compound, space group, system, functional, volume [Å³/atom], experimental value
B1 scandium monoselenide, -, -, r2SCAN, 20.4, volume = 20.09 Å³/atom (diffraction)
rhombohedral Ca2Ag12Ga5, No. 166, -, r2SCAN, 18.8, -
tetragonal Fr2AuCl5, No. 107, -, r2SCAN+rVV10, 33.8, -
rhombohedral La3Rh7Ge2, No. 166, -, r2SCAN, 18.2, -
monoclinic ordered HfS0.5SeTe0.5, No. 6, -, r2SCAN+D3(BJ), 26.3, -
tetragonal V2Ru, No. 139, -, HSE06, 13.0, -
rhombohedral ordered In0.6Al0.4P, No. 160, under biaxial strain of -3% in the (11-20) plane, r2SCAN, 22.6, -
orthorhombic HfSn2SiO8, No. 35, -, PET-OMAD-S (machine-learned potential), 11.1, -
monoclinic TbInSiO5, No. 15, -, r2SCAN, 12.3, -
trigonal ordered MgS0.5Te0.5, No. 156, uniaxial strain ε = -3% along [0001], LDA, 26.4, -
YNiIrGe2, P4/nmm, -, r2SCAN, 16.5, -
monoclinic LiCaZn, No. 12, -, r2SCAN, 23.3, -
tetragonal Rh9PdPt2, No. 123, -, r2SCAN, 14.1, -
triclinic PtSi3As2, No. 1, -, r2SCAN, 18.6, -
cubic K2AcIO6, No. 225, -, r2SCAN, 16.1, -
tetragonal CuInSnSe4, No. 82, -, r2SCAN+rVV10, 26.3, -
orthorhombic Pd4In3Sb, No. 65, -, r2SCAN, 19.8, -
orthorhombic dicalcium stannate, No. 55, under 3 GPa, rigid-ion Morse (force field), 12.9, Ca2SnO4 (Pbam) at ambient pressure: volume = 13.02 Å³/atom (diffraction)
tetragonal PdSn2, No. 142, -, PBEsol, 21.4, volume = 21.37 Å³/atom (diffraction)
orthorhombic aluminum orthoniobate, No. 30, -, Hartree-Fock, 10.0, -
orthorhombic TiNb11, No. 65, -, r2SCAN, 17.9, -
rhombohedral CdLa2MnO6, No. 148, -, HSE06, 12.9, -
triclinic Cs2Be7FeHf8Te8, No. 1, -, r2SCAN+rVV10, 24.2, -
orthorhombic Hf3TaN, No. 31, -, r2SCAN, 17.6, -
orthorhombic cobalt monosilicide, No. 62, -, optB88-vdW, 11.8, -
ZrRhPt, P63/mmc, -, PBEsol, 16.2, -
hexagonal W6Re2PtC7, No. 187, -, r2SCAN, 10.9, -
trigonal Ca10(PO4)6S, No. 147, -, r2SCAN, 12.9, -
orthorhombic ScTiIr, No. 62, -, r2SCAN, 18.1, -
Nb3MoAl2C2, P3m1, -, HSE12s, 14.0, -
orthorhombic ordered Sr0.75Ca0.25CuO2, No. 47, -, r2SCAN+U, 12.8, -
monoclinic CuMn2SnCl8, No. 10, -, r2SCAN+U, 24.0, -